Calculated properties

rhombohedral BAlAsSb (space group R3m, No. 160)
functional: HSE06+D3(BJ)
calculated direct band gap: 1.948 eV

cubic Y2H3 (space group F-43m, No. 216)
functional: DFT-r2SCAN
maximum on-site magnetic moment: 0.17 μ_B
magnetization: 0.11 T
unsigned degree of spin polarisation at EF: 16 %
energy gain of the FM state over the most stable alternative spin configuration: 33.5 meV per magnetic atom

β-Sn (space group I41/amd)
functional: DFT-r2SCAN
total magnetic moment per atom: 0.00 Bohr magnetons per atom

hexagonal Ni3HfB4 (space group P63/m, No. 176)
functional: DFT-PBE
E_f: -0.39 eV atom⁻¹

cubic Pb3Ca (space group Pm-3m, No. 221)
functional: DFT-PBE
remark: doubtful
electronic DOS in a window of about ±0.4 eV centered on the Fermi energy: 0.513 states/eV per atom

monoclinic ReMgPr2O6 (space group P21/c, No. 14)
functional: DFT-r2SCAN
E_f: -2.92 eV atom⁻¹

tetragonal lithium carbodiimide (space group I4/mmm, No. 139)
functional: DFT-r2SCAN
volume per atom: 11.6 Å³/atom
experiment: volume 11.78 Å³/atom (diffraction)

tetragonal BeFe2TiP (space group P4/nmm, No. 129), spin polarisation off
functional: r2SCAN+rVV10
volume per atom: 11.2 Å³/atom

tetragonal tantalum tetratelluride (space group P4/mcc, No. 124)
functional: r2SCAN+rVV10
transparency bandwidth above the lowest plasmon energy: 0.00 eV
spectral bandwidth of optical hyperbolicity: 0.02 eV
chroma: 1
CIE L*: 72
redness (a*): -1
CIELAB b*: 0.00

monoclinic MgCaCl4 (space group P2/m, No. 10)
functional: a hybrid's calculation of manganese's light (HSE06 ΔSCF on r2SCAN+U's structure, scaled to measurement)
Eem(Mn²⁺): 1.99 eV

trigonal Al2CuLiSi (space group P3m1, No. 156)
functional: DFT-r2SCAN
frequency of the highest optical mode at q = 0 neglecting LO–TO splitting: 374 1/cm
minimum optical vibrational frequency: 128 1/cm
RMS phonon frequency: 243 1/cm

hexagonal lithium phosphide, biaxially strained by +1% in the (11-20) plane
functional: PBEsol on HSE06 bands + SOC
orientation-averaged electron mobility at 300 K: 231.8 cm²/Vs
average electron mobility μe parallel to the strain plane at 300 K: 239.8 cm²/Vs
μe at 300 K (⊥ strained plane): 215.9 cm²/Vs
directionally averaged hole mobility at 300 K: 51.16 cm²/Vs
average hole mobility in the strained plane at 300 K: 32.12 cm²/Vs
μh (300 K, perpendicular to the strained plane): 89.24 cm²/Vs

Na2CO3 (space group C2/m), B substituting for C, 12.5% B
functional: DFT-PBEsol
unit-cell parameter a: 8.869 angstrom
unit-cell parameter b: 5.310 angstrom
unit-cell edge length c: 6.012 angstrom
mean distance between the dopant and its 3 nearest neighbours: 1.366 angstrom
lattice volume change on a per-atom basis: 0.481 %

Cd2BeO3 (space group Cmc21)
functional: a calculation of effective masses (r2SCAN on HSE06's structure, without spin-orbit coupling)
mean hole effective mass mh*: 1.59 m_e
electron effective mass for density of states calculations: 0.26 m_e
smallest principal value of the conduction-band effective mass tensor: 0.25 m_e
electron effective mass in the heaviest direction: 0.31 m_e
interband spacing to the next-higher band at the electron band edge: 4.01 eV
hole DOS mass: 3.78 m_e

LiCuTe (space group P4/nmm)
functional: r2SCAN+rVV10
volume per atom: 18.8 Å³/atom

orthorhombic Ni5Pt (space group Pmmm, No. 47), -2% uniaxial strain parallel to [001]
functional: PET-OMat-S (machine-learned potential)
strain-induced change in total energy: 3.452 meV/atom
uniaxial stress (tension positive): -4.972 GPa